Task: estimate the HSE06 result for tetragonal copper aluminum disulfide [P4$_{2}$/m, no. 84] (remark: doubtful: the cell may not be fully relaxed).
Answer: bulk modulus 2 GPa
Experimentally, CuAlS2 (I-42d) has a bulk modulus of 99 GPa (300 K, X-ray diffraction under pressure).